- Na₂CeTiCl₈ (P2/m): r²SCAN+U+rVV10 formation energy from the elements -2.17 eV atom⁻¹
- Sc₂C (R3̄m): DFT (r2SCAN) ωp 2.27 eV, rms band velocity at the Fermi level 2.50 ×10⁵ m/s, electrical resistivity times electron MFP 25.2 ×10⁻¹⁶ Ω m², minimum plasma energy ħω_p 1.01 eV, maximum Drude plasma frequency 2.68 eV, ρ0λ along the best axis 18.1 ×10⁻¹⁶ Ω m²
- NpRu₂Si₂ (I4/mmm): DFT (r2SCAN) atomic volume 16.8 Å³/atom; vs experiment: volume = 16.33 Å³/atom (diffraction)
- K₂Ni(CO₃)(PO₄) (P2₁/m): r²SCAN+U magnitude of CQ(Ni) 5.16 MHz, max. NQR freq. (Ni) 2.74 MHz, Vzz(C) 2.75 ×10²¹ V/m², asymmetry parameter of the electric field gradient at C 0.48, Vzz(P) -2.23 ×10²¹ V/m², asymmetry parameter of the electric field gradient at P 0.69
- Ta₂Ru₃Rh₃ (Pmmm): DFT (r2SCAN) net spin moment 0.03 μB/atom
- MgCoGe (P4/nmm): r²SCAN+rVV10 atomic volume 15.0 Å³/atom
- KNaPb₂Br₆ (R3): DFT (PBEsol) B0 20 GPa
- Sc₃NiRh₂In₃ (P6̄2m): DFT (r2SCAN) 450 nm reflectance 49 %, 550 nm reflectance 53 %, 633 nm reflectance 51 %, 650 nm reflectance 49 %